First-principles data

compound; space group; system; method; remark; calculated band-gap energy [eV]; observed
monoclinic Se3Sn3Te; P2_1/m; -; HSE06; -; 0.00; -
HfTi2Fe4As4; Pm; -; HSE06; -; 0.00; -
MgZn4S3Te2; Imm2; -1% uniaxial strain along [100]; vdW-DF3-opt1; -; 0.81; -
rhombohedral N3PrW; R3c; -; HSE06; 4f levels left out; 2.17; -
cubic AlO6Sr2Zr; Fm-3m; -; HSE06; -; 0.00; -
monoclinic CdPb2S2Se; Cm; +2% biaxial strain parallel to (001); LDA; -; 0.66; -
rhombohedral BaEu2O8P2; R-3m; -; HSE06; -; 3.76; -
orthorhombic Ba8CaCdMo2O24Ru2Sc2; Pmm2; -; r²SCAN+U+rVV10; -; 1.24; -
defect chalcopyrite HgIn2Se4; -; r2SCAN+rVV10 optimized structure; CAM-B3LYP; -; 3.76; band gap 1.45 eV
tetragonal Ag2BO4Sc; I-4; strained +3.6% in shear between [100] and [001]; CAM-B3LYP; -; 5.54; -
monoclinic CuLaMgTe3; P2_1/m; -; HSE06; -; 1.00; -
monoclinic B2Ba2O6Sr; C2/m; -; HSE06; -; 5.33; -
monoclinic Cd2PSb3Si2; C2; -; HSE06; -; 1.08; -
BaPbTi2O6; P63mc; -; r²SCANh; -; 3.50; -
rhombohedral B2GeO6Sr; R-3; -; HSE06; -; 6.50; -
tetragonal Mo2Ni; I4/mcm; -0.8% biaxial strain parallel to (001); LDA; -; 0.00; -